DFT results

Calculations on CaAu2Al (space group R-3m) with r2SCAN yield a lightness (L*) of 84, a color coordinate a* of -3, a colour coordinate b* of 17 and a C*_ab of 18.

Calculations on hole-type charge carriers in Zn2PtO4 (space group No. 95) with HSE06 + SOC yield a peak relaxation-time-normalized power factor at 300 K of 5.6 ×10¹⁰ W/(m K² s), a peak relaxation-time-normalized power factor at 600 K of 8.1 ×10¹⁰ W/(m K² s) and a peak relaxation-time-normalized power factor at 900 K of 8.4 ×10¹⁰ W/(m K² s).

With GFN1-xTB (tight binding), we obtain for B2NP (space group No. 115) (biaxial ε_∥ = +2.4%, (001) plane) a reciprocal of the direction-averaged inverse hole effective mass of 0.422 m_0, a total energy per atom referenced to zero strain of 14.47 meV/atom and a direction-averaged in-plane stress σ_ip (positive for tension) of 10.48 GPa.

With r2SCAN, we obtain for NiSnO3 (space group No. 148) a softest optical mode frequency at q = 0 (negative if unstable) of 148.3 cm-1.

With r2SCAN + SOC, we obtain for Ta6Fe5Co (space group No. 71) a μ_orb of Co (spins ∥ c) of 0.089 μ_B and a Co orbital moment for magnetization along the b axis of 0.088 μ_B.

Calculations on Na2UNpN4 (space group No. 10) with r2SCAN yield a valence-band separation E_v1 − E_v2 within the VBM spin channel of 0.49 eV.

Calculations on Mn(BF4)2 (space group No. 12) with HSE06 yield a theoretical minimum direct band gap of 7.59 eV.

Calculations on Hf4C3N (space group Pm-3m) with r2SCAN yield an EFG V_zz (C) of -0.24 ×10²¹ V/m², a C quadrupolar asymmetry parameter η_Q of 0.00 and an EFG V_zz (N) of 0.00 ×10²¹ V/m².

With HSE06, we obtain for Ag2HgSnS2Se2 (space group No. 1) an average volume per atom of 26.5 Å³/atom.

Calculations on ScCuSe2 (space group P-3m1) with PBEsol yield a softest optical mode frequency at q = 0 (negative if unstable) of 63.20 cm-1.

With HSE06, we obtain for MgZn3O4 (space group R-3m) a theoretical bandgap energy of 3.36 eV. In the lab, Mg0.25Zn0.75O (alloy, wurtzite, P63mc) shows a band gap of 3.8 eV (film, 300 K, optical absorption).

Calculations on a-Se0.73Sn0.15Ge0.12 with r2SCAN+rVV10 (remark: a learned potential made the glass) yield an average Born effective charge of Ge of 2.47 e, an average Born effective charge of Se of -1.00 e and an average Born effective charge of Sn of 2.91 e.

Calculations on Ir3Ge7 (space group No. 229) with HSE06 + SOC yield a Seebeck coefficient at zero doping and T = 300 K of 35 μV/K, a Seebeck coefficient at zero doping and T = 600 K of 50 μV/K and a Seebeck coefficient at zero doping and T = 900 K of 43 μV/K.

With r2SCAN, we obtain for Y2Sn (space group No. 62) a lightness (L*) of 75, a color coordinate a* of 2, a colour coordinate b* of 2 and a C*_ab of 3.

Calculations on HRhS2 (space group No. 31) (biaxial ε_∥ = -1%, (010) plane) with BEEF-vdW yield a total energy per atom referenced to zero strain of 1.728 meV/atom and a direction-averaged in-plane stress σ_ip (positive for tension) of -1.539 GPa.

With PET-OMAD-S (machine-learned potential), we obtain for CaB2Se4 (space group I4/m) a Hill-averaged shear modulus G_H of 12.72 GPa, a Young's modulus (Voigt–Reuss–Hill average) of 33.29 GPa, a C11 of 51.89 GPa, a C12 of 17.48 GPa, a C13 of 4.23 GPa and a C33 of 114.1 GPa.

With r2SCAN, we obtain for LiLaCe2N4 (space group No. 63) a first-neighbor distance r(Li–N) of 1.97 Å, a first-neighbor distance r(Ce–N) of 2.31 Å and a first-neighbor distance r(La–N) of 2.53 Å.

With r2SCAN, we obtain for the (100) surface of Ti4ON3 (space group Pm-3m) (ending in Ti2ON over Ti2N2 and, on the other side, ending in Ti2N2 over Ti2ON) an average surface energy of 1.40 J m⁻² and a half the trace of the mean surface stress tensor (tensile positive) of 4.9 N/m.

Calculations on the Ba3SnP3(010) surface (space group No. 14) (Ba-terminated, with P beneath, from the bulk band edges) with HSE06 yield an E_vac − E_VBM of 2.69 eV.

Calculations on a complex of a substitutional Ga impurity at the Si site and a substitutional P impurity at the Si site (Ga_{Si}–P_{Si}) in 4H-SiC with HSE06 (remark: shallow levels aren't counted) yield an only stable charge state of 0 e.

Calculations on SnTa3S8 (space group No. 186) with r2SCAN yield a Sn 5s partial density of states at the Fermi level per eV per Sn atom of 0.12, a Sn 5p partial density of states at the Fermi level per eV per Sn atom of 0.090, a Ta 5d partial density of states at the Fermi level per eV per Ta atom of 0.90 and a S 3p partial density of states at the Fermi level per eV per S atom of 0.13.

Calculations on MnPO4 (space group No. 15) with r2SCAN+U yield a Mn 3d electron count per atom (filled states) of 4.9, a VBM-referenced center of mass of the occupied Mn 3d partial DOS of -3.66 eV, a P 3p electron count per atom (filled states) of 1.0, a VBM-referenced center of mass of the occupied P 3p partial DOS of -5.75 eV, an O 2p electron count per atom (filled states) of 5.0 and a VBM-referenced center of mass of the occupied O 2p partial DOS of -3.53 eV.

With rVV10, we obtain for a (111) film of PdIn2 (about 7 Å thick) a theoretical bandgap energy of 0.00 eV.

Calculations on Pt2Te3(0001) on gadolinium aluminate (110) with r2SCAN+rVV10 yield a closest atomic contact across the interface of 3.14 Å and an interface dipole of 0.0714 eV.